Simulation summary

- Nb3WMo6 (P21/m): PET-OMAD-S (machine-learned potential) E_form -0.08 eV per atom
- Pd2NiTe2 (Ibam): r2SCAN E_form -0.30 eV per atom
- Mg2GeSe4 (Fd-3m): SevenNet-0 (machine-learned potential) E_form -0.74 eV per atom
- CuScO3 (Pnma): r²SCAN+U E_form -2.19 eV per atom
- Al3Pd2Hf3 (P-62m): PET-MAD-S 1.6 (machine-learned potential) E_form -0.58 eV per atom
- FeNiGe2 (P6/mmm), 1 + 1 superlattice: optB86b-vdW (remark: doubtful: it includes the strain energy of another functional's geometry) E_form -0.18 eV per atom
- Cs3KSO4Te (R3m): HSE06 E_form -1.67 eV per atom
- L21 InMnNi2: rev-vdW-DF2 E_form -0.08 eV per atom; vs measured: formation enthalpy -97.99 kJ/mol (298 K, direct reaction calorimetry)